formula & space group & case & theory & remark & result & lab value \\
\hline
LiBGeO4 & I-4, tetragonal & under an applied pressure of 1.5 GPa & rev-vdW-DF2 & - & cell volume per atom 10.0 Å³/atom & LiBGeO4 (I-4) at ambient pressure: volume 9.99 Å³/atom (diffraction) \\
NaLa2TaO6 & R3, rhombohedral & - & r2SCAN+rVV10 & - & volumetric mass density 6.99 g/cm3; energy above the lowest-energy combination of other phases 37 meV per atom; cohesive energy 6.87 eV atom⁻¹ & - \\
Tl2ZnSnSe4 & I-4, tetragonal & - & HSEsol & - & computed direct band gap 2.39 eV; volumetric mass density 6.55 g/cm3; energy above the lowest-energy combination of other phases 44 meV per atom & - \\
zinc-blende BP & F-43m & +2.4% uniaxial strain along [001] & GGA-PBEsol & - & computed band gap Eg 0.93 eV & unstrained BP (F-43m): band gap 2.0 eV (300 K) \\
PdSeS & Pca2_1, orthorhombic & - & r2SCAN+rVV10 & - & average frequency-normalised phonon broadening at 300 K from r2SCAN including dispersion interactions 0.7 %; maximum-to-minimum directional phonon thermal conductivity ratio at 300 K from vdW-corrected r²SCAN 10.3; Λ50 at 300 K (phonon BTE, r2SCAN) 69.1 nm; average lattice thermal conductivity κL at 300 K without isotope scattering (Boltzmann transport equation, r2SCAN) 12.73 W/(m K); 4ph scattering rate Γ_4ph normalised by the total rate for heat-carrying modes at 300 K (BTE with r2SCAN force constants) 10 %; lattice thermal conductivity along the most conductive direction at 300 K (dispersion-corrected r2SCAN) 19.3 W/(m K) & - \\
B3As2Sb & P3m1, trigonal & - & GGA-PBEsol & - & orientationally averaged effective hole mass (harmonic average) 0.238 mₑ; shear modulus (VRH average) 108.9 GPa; VRH Young's modulus 253.2 GPa; C11 278.5 GPa; C12 52.06 GPa & - \\
lutetium scandate & P3m1, trigonal & lead replacing scandium, 1 of 6 replaced & GGA-PBE & doubtful: it includes the strain energy of another functional's geometry & substitution energy 7.54 eV & - \\
HfTaNbN3 & I4mm, tetragonal & - & MACE-MPA-0 (machine-learned potential) & without LO-TO splitting & ω_max(Γ) 561 cm^-1 & - \\
Al2Te2Se & Imm2, orthorhombic & - & HSEsol & - & computed band gap Eg 2.60 eV & - \\
A15 V3Pt & - & - & GGA-PBE & - & volumetric mass density 10.38 g/cm3; cohesive energy 5.86 eV atom⁻¹; total DOS at the Fermi energy 1.67 per eV per atom & - \\
CdMo6Se8 & R-3, rhombohedral & - & r2SCAN meta-GGA & - & bandwidth of hyperbolic dispersion 0.00 eV; CIELAB chroma C*ab 5; CIE 1976 lightness (L*) 72; color coordinate a* -2; b* (yellowness/blueness) 5; lowest principal plasma energy 1.30 eV & - \\
B2 BePd & - & - & GGA-PBEsol & - & cell volume per atom 11.0 Å³/atom & volume 11.13 Å³/atom (diffraction) \\
K2NiPdF6 & P4/mmm, tetragonal & - & r2SCAN linear response & - & width of the magnon spectrum calculated by linear response 358 meV; Curie-Weiss temperature from linear response -658 K; magnon velocity vm calculated by the linear-response method 73.0 km/s & - \\
Ti4MoSb & Cmmm & - & r2SCAN meta-GGA & - & cell volume per atom 17.1 Å³/atom & - \\
filled skutterudite CeOs4P12 & - & germanium replacing phosphorus, 1 of 24 replaced & DFT-LDA & - & substitution energy 1.45 eV & - \\
KSnI3 & R3c & - & r2SCAN+rVV10 & - & cell volume per atom 44.0 Å³/atom & - \\